Computed values

Task: estimate the r²SCAN result for Ag4Hg3Sn2Se9 in #1 (remark: without LO-TO splitting).
Answer: top optical phonon 231 cm-1

Task: estimate the SevenNet-l3i5 (machine-learned potential) result for barium hexafluorostannate (BaSnF6) in #166 (remark: without LO-TO splitting).
Answer: top optical phonon 540 cm-1

Task: estimate the GGA-PBEsol result for Hf4TaW3Si4 in #121 (remark: without LO-TO splitting).
Answer: top optical phonon 376 cm-1

Q: What does GGA-PBEsol give for InAl2BP4 in #156 (remark: without LO-TO splitting)?
A: The top optical phonon is 690 cm-1.

Q: What does HSE give for V7Mo in #139 (remark: without LO-TO splitting)?
A: The top optical phonon is 289 cm-1.

Task: estimate the SevenNet-l3i5 (machine-learned potential) result for Tl2PdHgF6 in #12 (remark: without LO-TO splitting).
Answer: top optical phonon 514 cm-1

Task: estimate the r²SCAN result for Ag2(O2)F3 in #2 (remark: has imaginary modes; without LO-TO splitting).
Answer: top optical phonon 1436 cm-1

Task: estimate the PET-OMat-S (machine-learned potential) result for YBaCuFeO5 in #99 (+2% strain along [001], no Poisson relaxation) (remark: not the ground state; without LO-TO splitting).
Answer: top optical phonon 599 cm-1
When unstrained YBaCuFeO5 (alloy, P4/mmm) is measured, the highest zone-centre phonon is 675 cm⁻¹ (300 K, Raman).

Task: estimate the r2SCAN+U result for Sr2FeAl3O8 in #4 (remark: without LO-TO splitting).
Answer: top optical phonon 870 cm-1

Task: estimate the r²SCAN result for V2Te2O9 in #43 (remark: without LO-TO splitting).
Answer: top optical phonon 1002 cm-1

Q: What does PBE0 give for Cs2Rb3KTa2O8 in #1 (remark: without LO-TO splitting)?
A: The top optical phonon is 857 cm-1.

Task: estimate the MACE-MPA-0 (machine-learned potential) result for KHgSe in C2/m (remark: without LO-TO splitting).
Answer: top optical phonon 147 cm-1

Q: What does r2SCANh give for MgGaAlGeAs4 in #82 (remark: without LO-TO splitting)?
A: The top optical phonon is 346 cm-1.

Task: estimate the MACE-MPA-0 (machine-learned potential) result for Ti2Te in #194 (at the lattice parameters of Pt2Te) (remark: without LO-TO splitting).
Answer: top optical phonon 278 cm-1

Q: What does SevenNet-0 (machine-learned potential) give for Sr5Te3SSe in #8 (remark: without LO-TO splitting)?
A: The top optical phonon is 179 cm-1.

Q: What does r2SCAN+rVV10 give for Pt2TiS6 in #12 (remark: has imaginary modes; without LO-TO splitting)?
A: The top optical phonon is 359 cm-1.